| Compound | Symmetry | System | experiment | Theory | Remark | Calculated bandgap energy [eV] |
|---|---|---|---|---|---|---|
| (10$\bar{1}$0)-oriented Fe$_6$SiGe$_2$ surface | P$\bar{6}$2m, hexagonal | 5.6 Å thick layer | - | PBEsol+SOC | - | 0.00 |
| Y$_3$LaCa$_4$Se$_8$ | R$\bar{3}$m, rhombohedral | - | - | HSE06 | - | 0.00 |
| Ta$_2$FeSe$_4$ | C2/m, monoclinic | - | - | r²SCAN | - | 0.00 |
| Cu2MgSiS4 | Pmn21 | on the r2SCAN structure | band gap 3.2 eV (powder, UV/Vis/NIR diffuse reflectance) | HSE06 | - | 3.06 |
| Y6WO12 | R-3 | at 12 GPa | - | HSE06 | - | 4.38 |
| 1T-ZrSe$_2$ | P$\bar{3}$m1, trigonal | based on the r²SCAN-rVV10 crystal structure | band gap 1.2 eV | HISS | - | 1.28 |
| (001)-oriented AlV$_4$Se$_8$ surface | F$\bar{4}$3m, cubic | 15.1 Å thick layer | - | PBEsol | - | 0.00 |
| alpha-O | C2/m | at 3 GPa | - | mBJ | - | 4.51 |
| (10$\bar{1}$1)-oriented Bi$_4$AuPd$_2$ surface | R$\bar{3}$m, rhombohedral | 3.9 Å thick layer | - | HISS | - | 0.00 |
| NiCo$_4$Hf | F$\bar{4}$3m, cubic | - | - | HSE06 | - | 0.00 |
| CaAs$_2$O$_6$ | P$\bar{3}$1m, trigonal | - | - | DD-RSH-CAM with spin-orbit coupling | - | 7.67 |
| Al$_4$NiPtAgCo | Pmmm, orthorhombic | - | - | HSE12s | doubtful: it relaxed to a cell whose proportions differ from the given one's by over 8% | 0.00 |
| CuAg$_2$Te$_2$S$_6$ | C2/m, monoclinic | - | - | HSE06 | - | 0.00 |
| Fe$_5$CaO$_7$ | Cmcm, orthorhombic | - | - | r2SCAN+U | - | 1.19 |
| Ga$_{12}$AuPtSr$_2$ | I4/mmm, tetragonal | (100) plane strained biaxially by +3%, remaining dimensions unchanged | - | HSE06 | - | 0.00 |
| Ba$_2$SeO$_5$ | I4mm, tetragonal | - | - | DD-RSH-CAM with spin-orbit coupling | - | 6.03 |
| C$_4$H$_2$CsN$_3$O$_4$ | P2$_1$/c, monoclinic | - | - | HSE06 | - | 4.96 |
| IrMn$_3$La$_2$Si$_4$ | P$\bar{4}$m2, tetragonal | - | - | r²SCAN | - | 0.00 |
| Cd2As3I | C2/c | +2% biaxial strain in the (010) plane | - | HSE06@PBE | - | 1.29 |
| Pb$_2$AuPt | R$\bar{3}$m, rhombohedral | - | - | r²SCAN | - | 0.00 |
| NiBiNaO$_4$ | Imma, orthorhombic | - | - | HSE06 | - | 1.72 |
| Ga$_2$Si$_2$O$_7$ | P2$_1$/c, monoclinic | - | - | HSE06 | - | 5.81 |
| MnCu$_2$SiSe$_4$ | I$\bar{4}$2m, tetragonal | biaxial ε$_∥$ = +1.6%, (001) plane | - | rMGGAC | - | 1.15 |
| MgAu2Ga3 | Immm | - | - | r²SCAN | - | 0.00 |
| (11$\bar{2}$0)-oriented V$_3$HfC$_4$ surface | R$\bar{3}$m, rhombohedral | 7.5 Å thick layer | - | HSE12s | - | 0.00 |
| InSc$_2$Na$_2$RbO$_6$ | P6$_3$/mmc, hexagonal | - | - | HSE06 | - | 4.25 |
| NaTl2RhF6 | Fm-3m | - | - | HSE06 | - | 3.99 |
| ZnCaF$_4$ | I4$_1$/a, tetragonal | - | - | PBEsol | - | 5.23 |
| Cr2Ir | Fd-3m | +1% biaxial strain in the (001) plane | - | r²SCAN | - | 0.00 |
| BiCaBa | P4/nmm, tetragonal | - | - | r2SCAN+rVV10 | - | 0.00 |
| Ag$_2$NdTlS$_3$ | Pnma, orthorhombic | - | - | HSE06 | 4f levels left out | 2.35 |
| CaCuMg14O16 | Pmmm | - | - | HSE06 | - | 3.41 |